Laboratory data

| formula | unit-cell volume, measured |
|---|---|
| KC3O3 (Fddd, 112 atoms per cell, 100 K, diffraction) | 1586 Å³, or 14.16 Å³ per atom |
| GaN5O14 (I-4, 40 atoms per cell, single crystal, 298 K, single-crystal X-ray diffraction) | 526.3 Å³, or 13.16 Å³ per atom |
| EuIn2As2 (hexagonal, P63/mmc, 10 atoms per cell, single crystal, 90 K) | 274.2 Å³, or 27.42 Å³ per atom |
| Cs2LiLaBr6 (cubic elpasolite, Fm-3m, Z = 4, X-ray diffraction refinement) | 1439 Å³, or 35.97 Å³ per atom |
| SrMnSn (P4/nmm, 6 atoms per cell, diffraction) | 167.4 Å³, or 27.89 Å³ per atom |
| Zr (P6/mmm, 3 atoms per cell, synchrotron X-ray diffraction) | 68.9 Å³, or 22.97 Å³ per atom |
| SnH16C6SO4 (P-1, 56 atoms per cell, 150 K, diffraction) | 546.2 Å³, or 9.75 Å³ per atom |
| Na (Im-3m, 2 atoms per cell) | 76.77 Å³, or 38.38 Å³ per atom |
| KFeH2S2O9 (P21/m, 30 atoms per cell, diffraction) | 358.3 Å³, or 11.94 Å³ per atom |
| ZrPt3 (D0_24, P63/mmc, Z = 4) | 252.4 Å³, or 15.77 Å³ per atom |
| Ba (bcc, Im-3m, 2 atoms per cell) | 127.1 Å³, or 63.56 Å³ per atom |
| Ba3Fe2WO9 (alloy, P63/mmc, 30 atoms per cell, 295 K, neutron powder diffraction) | 405 Å³, or 13.50 Å³ per atom |